monoclinic Nd$_2$ScCrO$_6$ (P2$_1$/c) by r2SCAN+U (remark: 4f levels left out) → convex hull distance ΔE$_{hull}$ 5 meV atom⁻¹, D$_{calc}$ 6.52 g cm⁻³, total magnetization excluding 4f moments 0.00 μB per formula unit
hexagonal SrRuO$_3$ (SRO) (P6$_3$mc), 15 GPa by r2SCAN+rVV10+SOC → cell volume per atom 11.6 A^3/atom; vs experimental value: SrRuO3 (Pnma) at ambient pressure: volume 12.08 Å³/atom (diffraction)
tetragonal GaRuSbO$_6$ (P4$_2$nm), (100) surface, terminated by O (out of 3 O), with 2 O (out of 3 O) and GaRuSb beneath by DFT (r2SCAN) → calculated band gap at the surface 0.83 eV
rhombohedral La$_2$IrTe (R$\bar{3}$m) by r2SCAN+rVV10 → shear modulus 31.0 GPa, Young's modulus of elasticity 81.1 GPa, Poisson ratio 0.31, D$_{calc}$ 8.30 g cm⁻³, bulk modulus under hydrostatic loading 70.3 GPa, universal elastic anisotropy (A$_U$) 0.51
monoclinic Bi$_4$PdO$_7$ (C2/m) by DFT (r2SCAN) → b-axis hole mass m$_h$,b 1.1 m_e, m$_h$ at 10° to [001] 3.1 m_e, hole mass 10° off the bc-plane normal 7.5 m_e
monoclinic NiTeSe$_3$ (C2/m) by hybrid DFT (HSE06) → calculated band gap 0.00 eV
film of α2-Ti$_3$Al (0001) on tetragonal BaNb$_4$O$_6$ (001) by r2SCAN+rVV10 → work of separation (WoS) 2.41 J/m2, shortest interatomic distance across the interface 2.04 Å, interfacial contact potential 1.20 eV
Rb2SrZn2O4 (C2/m) by DFT (r2SCAN) → convex hull distance ΔE$_{hull}$ 33 meV atom⁻¹, crystal binding energy relative to isolated atoms 3.76 eV per atom, D$_{calc}$ 4.79 g cm⁻³
triclinic PbCuAsO$_4$ (P$\bar{1}$), calculated at 300 K by DFT (r2SCAN) → 50% thermal conductivity accumulation frequency 31 cm^-1, 90% thermal conductivity accumulation frequency 163 cm^-1
Y2PtAu3Ga4 (P-4m2) by DFT (r2SCAN) → imaginary part of the interband dielectric function at 3 eV 10, imaginary part of the interband dielectric function at 5 eV 6.7
HfTiSi2C4 (P3m1) by PET-OMat-S (machine-learned potential) → ΔE$_f$ -0.11 eV per atom
monoclinic MnCoPt$_6$ (C2/m) by DFT (r2SCAN) → cell volume per atom 14.8 A^3/atom
rhombohedral ScPd$_3$Au$_3$ (R$\bar{3}$) by DFT (r2SCAN) → real part ε$_1$ of the complex permittivity for 633 nm light -1.5, Im(ε) at 633 nm 22
orthorhombic BaAg$_5$Se$_4$ (Immm) by r2SCAN+rVV10 → perceptual lightness L* 54, CIELAB red-green coordinate a* -3, CIE b* -4, chroma in the CIE L*a*b* colour space 5
hexagonal Y$_4$InN$_3$ (P6$_3$/mmc), (21$\bar{3}$0) surface by DFT (r2SCAN) → surface formation energy 1.46 J/m2
rhombohedral GdCuO$_3$ (R$\bar{3}$c) by DFT (r2SCAN) → effective hole mass parallel to the ab plane 0.68 m_e, hole effective mass along the c axis 0.94 m_e
monoclinic Pd$_4$AgSn (C2/m) by DFT (r2SCAN) → cell volume per atom 16.0 A^3/atom
La13Sc3 (Amm2) by DFT (r2SCAN) → Fermi-level density of states 1.36 per eV per atom
trigonal SnP$_2$O$_6$F$_2$ (P$\bar{3}$) by r2SCAN+rVV10 and r2SCAN → frequency of the most intense Raman mode 345 cm^-1, percentage share of the strongest Raman line in the spectrum's area 63, Raman efficiency of the strongest peak 130 ×10⁻⁹ per cm per sr, sum of the scattering efficiencies of all Raman lines 200 ×10⁻⁹ per cm per sr, ⟨ε$_∞$⟩ 2.44
Fe11Si (Cmmm), spins ferromagnetic by OFR2 → cell volume per atom 10.9 A^3/atom
rhombohedral CdGa$_4$As$_4$Se (R3m) by r2SCAN with spin–orbit coupling (remark: The undoped crystal's own electrons and holes change the coefficient by 10 μV/K or more up to 10¹⁸ per cm³ at 900 K, and the second set's often at heavier doping and lower temperature too. Those values hang on the gap, and on giving electrons and holes the same relaxation time. r2SCAN usually makes a gap too narrow. HSE06 gives these bands a gap of 1.04 eV) → relaxation-time-normalized electrical conductivity of the undoped crystal parallel to the a axis at 600 K 0.0054 ×10¹⁸ per Ω m s, relaxation-time-normalized electrical conductivity of the undoped crystal parallel to the a axis at 900 K 0.080 ×10¹⁸ per Ω m s, c-axis electrical conductivity per relaxation time σ/τ of the undoped material at 600 K 0.0040 ×10¹⁸ per Ω m s, c-axis electrical conductivity per relaxation time σ/τ of the undoped material at 900 K 0.060 ×10¹⁸ per Ω m s
monoclinic HfVO$_4$ (C2/m) by r2SCAN+U → electron effective mass along [010] 4.8 m_e, electron m* (∥ c) 7.2 m_e, electron effective mass perpendicular to the bc plane 24 m_e
tetragonal BaAg$_2$F$_8$ (I422) by DFT (r2SCAN) → D$_{calc}$ 4.32 g cm⁻³
rhombohedral Ba$_2$MgAg$_6$Ga (R$\bar{3}$m) by DFT (r2SCAN) → real part ε$_1$ of the complex permittivity for 633 nm light -12, Im(ε) at 633 nm 12